* Li2MoO4 [I-4]: r2SCAN calculated bandgap energy 4.69 eV
* YAlF6 [R-3, No. 148]: r²SCAN0 calculated bandgap energy 11.13 eV
* BaNH (barium imide) [Pnma, No. 62]: DD-RSH-CAM with spin-orbit coupling calculated bandgap energy 3.31 eV
* Ca3PBr3 [Pm-3m, No. 221]: DD-RSH-CAM with spin-orbit coupling calculated bandgap energy 3.31 eV
* WMo2 [P-3m1]: BLYP calculated bandgap energy 0.00 eV
* LiInSn2Se4 [C2/m]: r²SCAN+rVV10 calculated bandgap energy 0.00 eV
* CuAlGe2As4 [I-4, No. 82]: an optimally tuned hybrid with spin-orbit coupling calculated bandgap energy 0.79 eV
* hexagonal diamond Si [P63/mmc], +1.5% biaxial strain in the (10-10) plane: PBEsol (remark: doubtful: the gap is so narrow that the bands may be crossed or inverted) calculated bandgap energy 0.11 eV; vs measured: unstrained Si (4-layer polytype, P63/mmc): band gap = 1.2 eV (optical transmission)